Computed values

HSE06 gives CaPtGe in Imm2, no. 44 (remark: without LO-TO splitting) a highest zone-center phonon frequency of 233 cm⁻¹. HSE06 gives Sr_Ag in AgMg₂GaS₄ in I4̄2m, no. 121 a transition level above valence band (+1/0) of 3.20 eV and a transition level below conduction band (+1/0) of 0.06 eV. HSE06 gives Ca2HgPb in Fm-3m a formation energy of -0.65 eV per atom. PET-OMAD-S (machine-learned potential) gives La4ZrN5 in I4/m a formation energy of -1.31 eV per atom. LDA predicts that FeCo₇ in P6̄m2, no. 187 has a net magnetic moment of 1.69 μB per atom. PBEsol gives GaVO₄ (gallium vanadate) in Cmcm, no. 63 a bulk modulus of 103 GPa. HSE06 predicts that the (1 1 1) surface of ZrCd₃ in Pm3̄m, no. 221 (7.5 Å film) has a calculated band gap of 0.00 eV. HSE06 + SOC predicts that electrons in InGeTaO6 in P-31c has a Seebeck coefficient at 900 K (doping 1e+18 per cm³) of -567 μV/K, a Seebeck coefficient at 900 K (doping 1e+19 per cm³) of -373 μV/K, a Seebeck coefficient at 900 K (doping 1e+20 per cm³) of -208 μV/K and a Seebeck coefficient at 900 K (doping 1e+21 per cm³) of -119 μV/K. r2SCAN+rVV10 gives K₂AuBr₂Cl₂ in Fmmm, no. 69 a mean electron effective mass of 1.30 electron masses. MS-PBEl gives Rh substituting for Fe in CoFe in Pm-3m (1 in 16) a density of states within about 0.4 eV of the Fermi level of 0.523 states/eV per atom, a spin polarisation near the Fermi level of -44.87 %, a net spin moment of the cell of 72.17 μB and a largest spin moment on one atom of 2.896 μB. r2SCAN gives LaMg4In2 in P42/mnm a reflectance (450 nm) of 60 %, a reflectance (550 nm) of 62 %, a reflectance (633 nm) of 66 % and a reflectance (650 nm) of 67 %. r2SCAN with HSE06 band edges predicts that Pd vacancy in Ti2Pd2AlSb in I-42d (remark: further charges may be stable) has a zero phonon line (electron capture at charge +1) of 0.66 eV, a relaxation energy (electron capture at charge +1) of 0.09 eV, an emission peak if radiative (electron capture at charge +1) of 0.58 eV and an emission width at 300 K (electron capture at charge +1) of 0.16 eV. In experiments on Li2Sn(OH)6·2H2O (P21/c), the volume is 8.04 Å³/atom (100 K, diffraction). r2SCAN predicts that Li₂Sn(OH)₆·2H₂O in P2₁/c, no. 14 has a volume of 8.2 Å³ per atom. PBEsol+U predicts that Na2Cu5Si4O14 in P-1 has an electronic permittivity of 3.61, an ionic permittivity of 2.88, a refractive index of 1.90, a birefringence of 0.277, a reflectance below the gap of 0.096 and an electronic polarisability of 33.6 Å³ per formula unit. r2SCAN+rVV10 predicts that CaAg2BiSb in P4/nmm has a reflectance (450 nm) of 50 %, a reflectance (550 nm) of 43 %, a reflectance (633 nm) of 42 % and a reflectance (650 nm) of 41 %. r2SCAN predicts that ordered K₀.₅Li₀.₅PaS₃ in R3, no. 146 has a r2SCAN gap without the coupling of 1.85 eV.